Within DFT-r2SCAN, SrCuAlS3 (strontium copper aluminum sulfide) (space group P2_1/m, No. 11) is found to have a hull distance of 103 meV atom⁻¹, an energy of cohesion of 4.39 eV atom⁻¹ and a density ρ of 3.91 g/cm^3.

Nb on Zr's site in ZrS2 (space group R-3m) (in the growth that favours it most) was studied in r²SCAN+rVV10 with HSE06 band edges, where its energy of formation for net charge +1 with the electron chemical potential at the VBM equals -0.31 eV, its energy of formation for net charge 0 with the electron chemical potential at the VBM equals 0.72 eV and its energy of formation for net charge -1 with the electron chemical potential at the VBM equals 2.26 eV.

B3 Li1 S6 Sr1 (space group Cc, No. 9) was studied in DFT-r2SCAN, where its mh* normal to the bc plane equals 1.4 mₑ, its hole effective mass along [010] equals 2.8 mₑ and its mh* along c equals 12 mₑ.

Within DFT-r2SCAN, the Sr-Ni-Zn compound SrNi3Zn2 (space group P6/mmm, No. 191) is found to have a wavelength of the dip in reflectivity of 460 nm and a R_min at the reflectivity dip of 42 %.

MgHgCd2Se4 (space group I-42m) was studied in DFT-HSE06, where its theoretical energy gap equals 1.6 eV.

Within DFT-HSE06, elemental silicon-III is found to have an atomic volume of 18 Å3/atom. Measurements on it find a volume of 18.26 Å³/atom (diffraction).

C2 Cr5 Se1 (space group Cmmm, No. 65) was studied in DFT-r2SCAN (remark: the magnetic order is undecided), where its largest atom-resolved magnetic moment equals 3.52 Bohr magnetons, its saturation magnetization equals 0.31 T and its magnitude of the spin polarisation P at the Fermi energy equals 34 %.

Within DFT-r2SCAN, defect wurtzite C2HN3 is found to have an isochoric specific heat capacity (298 K) of 0.714 kJ/(kg K).

Within r²SCAN+rVV10 shifted to the HSE06 gap, CsAuTe (cesium gold telluride) (space group Pmma, No. 51) is found to have a na(589 nm) of 3.23, a RI at 589 nm (along b) of 2.16 and a refractive index n in the crystallographic c direction at λ = 589 nm of 2.92.

Sc3NiGa3Ge2 (scandium nickel gallium germanide) (space group P-62m, No. 189) was studied in DFT-HSE06, where its theoretical energy gap equals 0.0 eV.

Within r²SCAN+U, Na3Ni2PtO6 (sodium nickel platinum oxide) (space group C2/m, No. 12) is found to have a ⟨V_Bader⟩(Na) of 7.5 Å3, a ⟨V_Bader⟩(Ni) of 8.8 Å3, a ⟨V_Bader⟩(Pt) of 12.3 Å3 and a ⟨V_Bader⟩(O) of 12.3 Å3.

The (10-1) surface plane of Co-Sn compound Co3Sn4 (space group C2/m, No. 12) was studied in DFT-r2SCAN, where its work function Φ equals 4.4 eV.